DFT results

Cd3BeSe4 (space group I-42m) by a search for surface states (r2SCAN) (remark: may differ on a face or cut of like energy) => calculated reach of empty surface states into the gap 0.00 eV, calculated reach of filled surface states into the gap 0.00 eV, calculated part of the gap that surface states fill 0.00 eV
ML WSi2N4 supported on Re(0001) by r2SCAN+rVV10 => unrelaxed work of separation 0.500 J/m², spacing 3.18 Å, work function of the contact 5.04 eV, change of vacuum level on adding the sheet -1.28 eV
KFeO2 (space group Pbca) by vdW-DF2 => spin moment of Fe 3.23 μB [experimental value: ordered moment 3.91 μB (for Fe, neutron powder diffraction)]
Ba3Zn2Sb2As2 (space group C2/m) by HSE06 hybrid DFT => calculated band gap 0.00 eV